Simulation summary

r2SCAN meta-GGA gives C2CoY (Cmcm, orthorhombic) a plasma frequency of 1.87 eV, a rms Fermi velocity of 3.72 ×10⁵ m/s, a resistivity times mean free path of 55.3 ×10⁻¹⁶ Ω m², a lowest plasma frequency of 1.29 eV, a highest plasma frequency of 2.43 eV and a resistivity times mean free path along best axis of 33.7 ×10⁻¹⁶ Ω m². r2SCAN meta-GGA gives Au6InSn (P4/mmm, tetragonal) a states at Fermi level with spin-orbit coupling of 0.28 per eV per atom. r2SCAN with hybrid band edges predicts that a-Ti0.7Y0.3O1.85 on top of GaN (remark: a learned potential made the glass) has a hole barrier of 0.897 eV. HSEsol gives ordered BaS0.25Se0.75 (Pmmm, orthorhombic) a calculated band gap of 2.8 eV. r2SCAN+rVV10 gives AgRb3S2 (Ibam, orthorhombic) a mean Bader charge (Rb) of 0.78 e, a mean Bader charge (Ag) of 0.14 e and a mean Bader charge (S) of -1.25 e. r2SCAN meta-GGA gives CrPd3 (I4/mmm) a width of hyperbolic range of 0.00 eV and a mean interband ε2 from 800 to 2500 nm of 45. MACE-MPA-0 (machine-learned potential) predicts that Al3Ca2Cu (R-3m, rhombohedral) has a lowest optical phonon at the zone centre (negative if imaginary) of 97.08 cm⁻¹. r2SCAN+rVV10 gives SbSrZn (C2/m, monoclinic) (remark: without LO-TO splitting) a highest zone-center phonon of 186 cm-1. r2SCAN meta-GGA predicts that alpha-MgCl2 (R-3m) has a density of 2.26 g/cm³, an energy above competing phases of -1439 meV/atom and a cohesive energy of 3.60 eV/atom. As measured, it has a density of 2.316 g/cm³ (293 K) and a cohesive energy of 1032.4 kJ/mol (enthalpy of atomisation at 298 K). TM gives Fe2Hf (Fd-3m, cubic) (FM configuration) a magnetic moment of 1.1 μB/atom. Experimentally, Fe2Hf (Fd-3m) has a net moment of 1.12 μB/atom (at 4.2 K). DFT-LDA gives Cd5S3Se2 (I-4m2) a formation energy of -0.6 eV/atom. r2SCAN meta-GGA gives Au4Ga2Sn5 (C2/m, monoclinic) a formation energy of -0.1 eV/atom. r2SCAN meta-GGA gives Y3AlSi2 (Pnma) a mean Bader basin volume (Y) of 17.9 Å³, a mean Bader basin volume (Al) of 16.1 Å³ and a mean Bader basin volume (Si) of 34.3 Å³. HSE06 hybrid DFT gives the C–B complex (C_N–B_Si) in sinoite (N2OSi2) (remark: B_Si–C_N(+2) has rearranged away from the named sites; the host may rearrange around B_Si–C_N(+2); B_Si–C_N can rearrange into a lower defect) a net spin moment (charge +2) of 0 μB. r2SCAN+rVV10 predicts that FeNi2Pt3 (P1, triclinic) (P1 site ordering) (remark: doubtful: it includes the strain energy of another functional's geometry) has a formation energy of -0.2 eV/atom. r2SCAN meta-GGA predicts that ScZrNiZn (F-43m) has a mean Bader basin volume (Sc) of 11.1 Å³, a mean Bader basin volume (Zr) of 16.0 Å³, a mean Bader basin volume (Ni) of 21.4 Å³ and a mean Bader basin volume (Zn) of 20.3 Å³.